the RPA on formation and cohesion (on PBE's orbitals) run on fluorite-type RhH2 finished: formation energy by the RPA = 0.14 eV per atom, cohesive energy by the RPA = 3.24 eV per atom
the RPA on formation and cohesion (on PBEsol's orbitals) run on orthorhombic Sr2Si finished: formation energy by the RPA = -0.42 eV per atom, cohesive energy by the RPA = 2.87 eV per atom; vs observed: formation enthalpy -119.1 kJ/mol (powder, 298 K, Knudsen effusion mass spectrometry and weight loss)
the RPA on formation and cohesion (on PBE's orbitals) run on SnP (I4mm) finished: formation energy by the RPA = -0.06 eV per atom, cohesive energy by the RPA = 3.29 eV per atom
the RPA on formation and cohesion (on PBEsol's orbitals) run on GaAgPd2 (Cmcm) finished: formation energy by the RPA = -0.46 eV per atom, cohesive energy by the RPA = 3.57 eV per atom
the RPA on formation and cohesion (on PBEsol's orbitals) run on Al3PdSc2 (R-3m) finished: formation energy by the RPA = -0.71 eV per atom, cohesive energy by the RPA = 4.11 eV per atom
the RPA on formation and cohesion (on PBEsol's orbitals) run on CdI2-type IrTe2 finished: formation energy by the RPA = -0.28 eV per atom
the RPA on formation and cohesion (on PBEsol's orbitals) run on GaLiH4 (Cmcm) finished: formation energy by the RPA = -0.11 eV per atom, cohesive energy by the RPA = 2.36 eV per atom
the RPA on formation and cohesion (on PBEsol's orbitals) run on AgZrSc2 (P4/mmm) (remark: from hcp Zr) finished: formation energy by the RPA = -0.14 eV per atom